Calculated properties

Sc₅O₆ (C2/m) by r2SCAN => mean atomic volume 11.5 Å^3/atom
InCu₄Hf (F-43m) by r2SCAN => mean atomic volume 14.4 Å^3/atom
Y6Au2Zn (Immm) by r2SCAN => mean atomic volume 27.0 Å^3/atom
Sn₃PtBa (I4mm) by PET-MAD-S 1.6 (machine-learned potential) => mean atomic volume 27.1 Å^3/atom
Pa2O3(OH)4·5H2O (C2) by r²SCAN+rVV10 => mean atomic volume 10.0 Å^3/atom
Co₁₃Y₃B₂ (P6/mmm) by r2SCAN => mean atomic volume 12.8 Å^3/atom
Zn4S2SeTe (I-42m) by r2SCAN => mean atomic volume 22.4 Å^3/atom
Al₂RaS₄ (Cccm) by r²SCAN+rVV10 => mean atomic volume 26.5 Å^3/atom
Au₅Ca₆Sb (Immm) by r2SCAN => mean atomic volume 24.4 Å^3/atom
2H-SiGe by WC => mean atomic volume 21.4 Å^3/atom
iridium (R-3m) by r2SCAN => mean atomic volume 14.2 Å^3/atom; vs measured: Ir (Fm-3m): volume = 14.15 Å³/atom (diffraction)
Al₃RhHg₂ (R-3m), at a pressure of 10 GPa by PET-OMat-S (machine-learned potential) => mean atomic volume 16.4 Å^3/atom